Simulation summary

Within r²SCAN, LaBO3 (lanthanum borate) in Pnma, #62 is found to have a field gradient Vzz (La) of -5.44 ×10²¹ V/m², a field gradient's asymmetry (La) of 0.56, a quadrupole coupling size (La) of 27.1 MHz, a highest NQR line (La) of 5.61 MHz, a field gradient Vzz (B) of 2.70 ×10²¹ V/m² and a field gradient's asymmetry (B) of 0.04.
Ag2BrClF in C2/m, #12 was studied in HSE, where its sizes of the largest moments within atomic spheres (Ag) equals 0.29 μB, its sizes of the largest moments within atomic spheres (Br) equals 0.21 μB and its sizes of the largest moments within atomic spheres (Cl) equals 0.19 μB.
(NH4)2CdNi(SCN)6 in P21/c, #14 was studied in r2SCAN+rVV10, where its volume equals 14.6 Å³ per atom. In the lab, it shows a volume of 15.02 Å³/atom (90 K, diffraction).
Within r2SCAN+U+rVV10, H4LiO14P4V in P-1, #2 is found to have a field gradient Vzz (Li) of -0.24 ×10²¹ V/m², a field gradient's asymmetry (Li) of 0.92, a quadrupole coupling size (Li) of 0.228 MHz, a highest NQR line (Li) of 0.129 MHz, a field gradient Vzz (V) of -6.01 ×10²¹ V/m² and a field gradient's asymmetry (V) of 0.39.
Within MACE-MPA-0 (machine-learned potential), TiNi2Ge2 in I4/mmm is found to have a volume of 14.1 Å³ per atom.
InSbTe3 in R3m was studied in r2SCAN+rVV10, where its density equals 6.40 g/cm³, its energy above competing phases equals 15 meV/atom and its cohesive energy equals 2.85 eV/atom.
Within r2SCAN + spin-orbit coupling, hole carriers in TeF4 (tellurium tetrafluoride) in P212121, #19 is found to have a Seebeck coefficient at 300 K (doping 1e+18 per cm³) of 655 μV/K, a Seebeck coefficient at 300 K (doping 1e+19 per cm³) of 457 μV/K, a Seebeck coefficient at 300 K (doping 1e+20 per cm³) of 265 μV/K and a Seebeck coefficient at 300 K (doping 1e+21 per cm³) of 104 μV/K.
GeRe2O6 in P-31m was studied in r2SCANh, where its calculated least direct gap equals 1.13 eV, its calculated band gap with spin-orbit coupling equals 0.82 eV, its density equals 10.27 g/cm³ and its energy above competing phases equals 55 meV/atom.
Within r²SCAN, SbSc2Se in R-3m, #166 is found to have a unscreened plasma energy of free electrons of 4.12 eV, a least unscreened plasma energy over polarisations of 3.97 eV, a lowest plasmon of 17.11 eV, a sunlight absorbed by an opaque piece of 58 %, a daylight through a 10 nm film of 43 % and a width of hyperbolic range of 0.00 eV.
Within GAM, the (001) surface plane of YP5 (yttrium pentaphosphide) in P21/m, #11 (t_film = 5.2 Å) is found to have a work function of 4.62 eV.
Within r2SCAN with HSE06 band edges, a Zr3Nb gate on amorphous HfO2 (remark: a learned potential made the glass; doubtful) is found to have a hole barrier of 4.311 eV.
MnCo4Al5 in P4/mmm (on the lattice of MnCo4Ga5) was studied in AM05, where its net moment equals 0.24 μB per atom.